Simulation summary

compound & symmetry & case & theory & remark & result & observed \\
\hline
LiGaCr4Se8 & F-43m & - & r2SCAN & - & energy above hull (E_hull) 0.0 meV per atom; cohesive energy of the solid 3.67 eV/atom; mass per unit volume 5.15 g/cm3 & - \\
Si0.9Ga0.1O1.67N0.19/single-layer MoTe2 & - & - & r2SCAN with hybrid band edges & a learned potential made the glass; this method failed its lab check & conduction band offset (barrier for electrons) 2.144 eV; valence band offset (barrier for holes) 4.65 eV & - \\
Pt-Zn compound PtZn4 & Im-3m, cubic & - & r2SCAN & - & enthalpy of formation -0.30 eV/atom & - \\
Zr-V compound ZrV & P4/nmm, tetragonal & - & r2SCAN & - & plasma energy 3.30 eV; √⟨v_F²⟩ 2.91 ×10⁵ m/s; figure of merit ρ0λ 15.0 ×10⁻¹⁶ Ω m²; smallest intraband plasma frequency 3.06 eV; maximum plasma energy ħω_p 3.72 eV; ρλ along the most favorable axis 11.9 ×10⁻¹⁶ Ω m² & - \\
magnesium cadmium telluride MgCd2Te3 & Cc, monoclinic & (0 1 0) slab, outermost layer MgCdTe2, subsurface Cd2Te2, from the bulk band edges & r2SCAN+rVV10 & - & surface electron affinity (EA) 3.91 eV & - \\
Co-Fe-Pt-Ni compound Co2FePtNi2 & P4mm, tetragonal & - & MACE-MPA-0 (machine-learned potential) & - & second-order elastic constant C44 131.6 GPa; Poisson's ratio (Voigt–Reuss–Hill average) 0.287; isotropic aggregate VP 5.490 km/s; S-wave velocity of the polycrystalline material 3.001 km/s; θD^el 433.9 K & - \\
Cu2HgS3SnTe & Cm, monoclinic & - & r2SCAN & - & square root of the per-axis mean-square displacement (MSD) of Cu at 0 K 0.055 angstrom; square root of the per-axis mean-square displacement (MSD) of Hg at 0 K 0.045 angstrom; square root of the per-axis mean-square displacement (MSD) of Sn at 0 K 0.039 angstrom; square root of the per-axis mean-square displacement (MSD) of Te at 0 K 0.039 angstrom; square root of the per-axis mean-square displacement (MSD) of S at 0 K 0.053 angstrom & - \\
Al0.875Ga0.125As0.625Sb0.375/InxGa1−xAs (x = 0.375) heterojunction on a (001) InP substrate & - & - & HSE06 + SOC & - & conduction band offset ΔEc (positive if lower in Al0.875Ga0.125As0.625Sb0.375) -0.820 eV; valence band offset ΔEv (positive if lower in In0.375Ga0.625As) -0.090 eV; calculated bandgap of Al0.875Ga0.125As0.625Sb0.375 1.511 eV; calculated bandgap of In0.375Ga0.625As 0.602 eV & - \\
cubic AlN & F-43m, cubic & - & r2SCAN & - & volume per atom 10.4 Å^3/atom & AlN (P63mc): volume = 10.43 Å³/atom (diffraction) \\
copper aluminum sulfide CuAlS2 & Pmc21, orthorhombic & bands: hse06, direction: fastest, kelvin: 300, field: 100, length: 50 & ensemble Monte Carlo (on r2SCAN's valleys corrected by HSE06) & - & peak drift velocity vp of electrons 1.55 10⁷ cm/s; field required for 90% of maximum electron velocity 45 kV/cm; percentage fall in electron velocity from its maximum on doubling the field 14 %; drift velocity of electrons in an electric field of 100 kV/cm 1.44 10⁷ cm/s; electron ⟨E⟩ at 100 kV/cm 0.288 eV; average electron transit velocity for the first 50 nm traveled in a 100 kV/cm field 1.86 10⁷ cm/s & - \\
Cr-Pd-Ag compound CrPd2Ag & P4/mmm, tetragonal & - & r2SCAN & - & N_3d(EF) of Cr in states/(eV·Cr atom) 1.00; N_4d(EF) of Pd in states/(eV·Pd atom) 0.43; N_4d(EF) of Ag in states/(eV·Ag atom) 0.064 & - \\
Ba-Ca-In-Al compound Ba2Ca3InAl5 & P-6m2, hexagonal & - & r2SCAN & - & L* value 77; color coordinate a* -3; CIELAB b* 2; colour coordinate C* (CIELAB) 4 & - \\
Sr8Bi5I & I-4 & - & r2SCAN+rVV10 & - & energy above hull (E_hull) 0.0 meV per atom; cohesive energy of the solid 3.38 eV/atom; mass per unit volume 5.98 g/cm3; heat of formation with spin-orbit effects included -1.229 eV/atom & - \\
Ba-Cu-Zn compound Ba2Cu2Zn3 & C2/m, monoclinic & - & r2SCAN & - & elastic constant C11 74.4 GPa; elastic constant C12 34.6 GPa; elastic constant C13 24.4 GPa; elastic constant C22 77.5 GPa; elastic constant C23 42.5 GPa; elastic constant C33 67.5 GPa & - \\
FeGaGeMn5 & Amm2, orthorhombic & - & SevenNet-0 (machine-learned potential) & - & θD^el 289.3 K & - \\
CsIrF6 & P-1 & - & HSE06 & - & calculated min. direct gap 2.00 eV & - \\
thallium titanium tungsten oxide Tl2TiW3O12 & C2, monoclinic & - & r2SCAN & - & energy above hull (E_hull) 0.0 meV per atom; cohesive energy of the solid 6.02 eV/atom; mass per unit volume 7.30 g/cm3; heat of formation with spin-orbit effects included -2.274 eV/atom & - \\
titanium indium gallium boride Ti7In2Ga2B8 & P-3m1, trigonal & - & r2SCAN & - & volume per atom 12.2 Å^3/atom & - \\
zirconium molybdenum nitride Zr5MoN6 & C2/m, monoclinic & - & r2SCAN & - & elastic constant C11 458 GPa; elastic constant C12 170 GPa; elastic constant C13 194 GPa; elastic constant C22 432 GPa; elastic constant C23 198 GPa; elastic constant C33 419 GPa & - \\
thorium iridium silicide ThIrSi3 & I4mm, tetragonal & - & r2SCAN & - & enthalpy of formation -0.86 eV/atom & - \\
Sr3CaCu4O8 & Pmmm & - & HSE06 & - & high-frequency relative permittivity 4.95; index of refraction (n) 2.23; birefringence magnitude 0.458; reflectivity below the band gap 0.144; electronic polarisability 27.8 Å³ per formula unit & - \\
CaAg6F8 & R-3 & - & r2SCAN & - & energy above hull (E_hull) 63 meV per atom; cohesive energy of the solid 3.47 eV/atom; mass per unit volume 6.38 g/cm3 & - \\
Hg2Te2O7 & C2/c & - & r2SCAN & - & me* 1.50 m_0 & - \\
amorphous Nb0.51Ti0.27La0.22Ox & - & - & r2SCAN+rVV10 & a learned potential made the glass & harmonic heat capacity at 500 K 0.557 J/(g K); harmonic heat capacity at 600 K 0.576 J/(g K) & - \\